First-principles data

* hexagonal elpasolite Cs2NaCrF6, for T = 300 K: r2SCAN+U frequency at 50% cumulative lattice thermal conductivity 35 1/cm, frequency at 90% cumulative lattice thermal conductivity 86 1/cm
* tetragonal Rb2CsNbO4 (No. 121), sheared by +4.5% between the [001] and [100] axes: PBEsol electron band mass 0.52 m0
* rock-salt RbI (No. 225): HSE06 high-frequency dielectric constant 2.68, optical index n 1.64, birefringence 0.000, reflectivity below the band gap 0.058, clamped-ion polarisability 8.34 Å³ per formula unit; vs experiment: electronic permittivity = 2.6 (NaCl type, infrared reflectivity oscillator fit), refractive index = 1.647 (single crystal, at 589 nm, 298 K)
* orthorhombic Ba2TiSe3S (No. 71), free holes: r2SCAN + SOC (remark: The undoped crystal's own electrons and holes change the coefficient by 10 μV/K or more up to 10²⁰ per cm³ at 300 K, up to 10²⁰ at 600 K and up to 10²¹ at 900 K, and the second set's often at heavier doping and lower temperature too. Those values, of which some even have their sign reversed, hang on the gap, and on giving electrons and holes the same relaxation time. r2SCAN usually makes a gap too narrow. HSE06 gives these bands a gap of 0.36 eV) maximum power factor per unit relaxation time (PF/τ) at 300 K 11 ×10¹⁰ W/(m K² s), maximum power factor per unit relaxation time (PF/τ) at 600 K 32 ×10¹⁰ W/(m K² s), maximum power factor per unit relaxation time (PF/τ) at 900 K 42 ×10¹⁰ W/(m K² s)
* AgNi2CoF8 (Cmmm): r2SCAN+U (remark: may be too low, without LO-TO splitting) max. phonon frequency 526 1/cm
* tetragonal YMnRuSi2 (No. 119): r2SCAN real part of the dielectric function at 633 nm 1.3, Im(ε) at 633 nm 21
* NiIn2 (Fm-3m), -1% biaxial strain in the (001) plane: SevenNet-l3i5 (machine-learned potential) lowest optical-branch frequency at the BZ center (negative for an imaginary mode) 111.1 1/cm
* cubic AlSiAsTe (211) (No. 216): r2SCAN (remark: may be polar) surface energy 0.27 J m⁻²
* CuAu8In2 (Immm): r2SCAN principal component of the electric field gradient at the copper site -0.71 ×10²¹ V/m², asymmetry parameter η of the Cu EFG tensor 0.24, magnitude of the Cu quadrupole coupling constant 3.77 MHz, maximum copper nuclear quadrupole resonance (NQR) frequency 1.90 MHz, principal component of the electric field gradient at the indium site -6.14 ×10²¹ V/m², asymmetry parameter η of the In EFG tensor 0.56
* tetragonal Sc2NiCuC (No. 123): r2SCAN density of states at the Fermi level 0.61 per eV per atom
* non-crystalline Si–B–N–H (22 at.% Si, 27 at.% B, 27 at.% N and 24 at.% H, density 2.616 g/cm³): r2SCAN+rVV10 (remark: a learned potential made the glass; the glass is under strong stress) κ_min (Cahill-Pohl, 300 K) 1.8 W m-1 K-1, Cahill-Pohl minimum thermal conductivity at high temperature 2.9 W m-1 K-1, longitudinal wave velocity 10.2 km/s, transverse elastic wave velocity 5.75 km/s
* SrO(100) [Fm-3m] with a WSi2(001) [I4/mmm] overlayer: r2SCAN+rVV10 shortest distance across the interface 1.68 Å, interface dipole 2.87 eV
* tetragonal GdOBr (No. 129): r2SCAN+rVV10 shifted to the HSE06 gap long-wavelength refractive index 2.00, high-frequency dielectric constant 3.99, RI at 589 nm 2.03, long-wavelength refractive-index anisotropy 0.080, refractive-index anisotropy at 589 nm 0.084, Abbe number 41
* Ca9Bi3N2 (P-3m1): r2SCAN+SOC average DOS within approximately ±0.4 eV of the Fermi level 0.379 states/eV per atom
* cubic MnPd7 (No. 225), double counting: fixed, kelvin: 600: r2SCAN+DMFT at 600 K with a fixed double counting proportion of states on the magnetic ions at the poorer edge of the DMFT band gap, defined as 0 if the gap is absent or set by a broad band 0.00 %
* Ag2CdGeS4 (Pna21), Mn on Ge's site: r2SCAN, against HSE06's band edges donor level below the CBM 1.38 eV, defect acceptor level above the valence band edge 1.05 eV, distance of the deepest charge transition level from the closer band edge 0.96 eV
* hcp In (No. 194): SevenNet-l3i5 (machine-learned potential) (remark: doubtful: it relaxed to a cell whose proportions differ from the given one's by over 8%) atomic volume 27.8 Å^3/atom; vs experiment: In (I4/mmm): volume = 25.49 Å³/atom (diffraction)
* A15 Ti3Pd: r2SCAN occupation n_3d per Ti atom 2.9, centroid of the occupied Ti 3d PDOS (E_F = 0) -1.32 eV, occupation n_4d per Pd atom 9.1, centroid of the occupied Pd 4d PDOS (E_F = 0) -3.94 eV
* weberite-type La3TaO7 (001) (No. 63), outermost layer 2 O, subsurface LaTa and, on the other side, outermost layer La2O3, subsurface 2 O: r2SCAN mean specific surface energy 1.06 J m⁻², E_SS − E_V (filled surface states) 0.12 eV, mean tensile surface stress τ (in-plane average) 0.1 N/m
* orthorhombic Ra(OH)Br (No. 62): r2SCAN principal component of the electric field gradient at the radium site 22.9 ×10²¹ V/m², asymmetry parameter η of the Ra EFG tensor 0.65, principal component of the electric field gradient at the oxygen site 13.9 ×10²¹ V/m², asymmetry parameter η of the O EFG tensor 0.05, magnitude of the O quadrupole coupling constant 8.60 MHz, maximum oxygen nuclear quadrupole resonance (NQR) frequency 2.58 MHz
* monoclinic TeSe2 (No. 5), [010] axis strained uniaxially by +0.8%: HSE06+D3 lowest optical-branch frequency at the BZ center (negative for an imaginary mode) 94.30 1/cm
* MgNb2S4 (Pnnm), Mg and Nb on each other's sites, charge: 0: r2SCAN defect formation energy E_form of a closely spaced antisite pair 3.50 eV
* cubic Ba2MgSeO6 (No. 225): PBEsol+SOC electron band mass 0.29 m0
* monoclinic Ba2CaF8 (No. 12): r2SCAN net magnetization 0.18 μB/atom